DFT results

Task: estimate the r²SCAN+rVV10 result for sulvanite Cu3NbSe4 [P-43m, #215].
Answer: theoretical bandgap energy 1.51 eV
Measurements on it find a band gap of 2.13 eV (optical).

Task: estimate the PBEsol result for Co2HfSi2 [I4/mmm, #139] (under biaxial strain of -1.5% in the (100) plane).
Answer: theoretical bandgap energy 0.00 eV

Task: estimate the r²SCAN+rVV10 result for TaNi5Bi2 [I4/mmm, #139].
Answer: theoretical bandgap energy 0.00 eV

Q: What does r2SCAN give for RaCa2O3 [P-3m1]?
A: The theoretical bandgap energy is 2.78 eV.

Task: estimate the HSE06 result for Na2NiFeF7 [Imma, #74].
Answer: theoretical bandgap energy 3.71 eV

Task: estimate the r2SCAN result for B5P3Sb2 [R3m, #160].
Answer: theoretical bandgap energy 0.26 eV

Q: What does GW (G₀W₀@PBE) give for NaGaAsH [P3m1]?
A: The theoretical bandgap energy is 2.01 eV.

Task: estimate the HSE06+D3(BJ) result for C10H24P2O4 [C2/m, #12].
Answer: theoretical bandgap energy 4.89 eV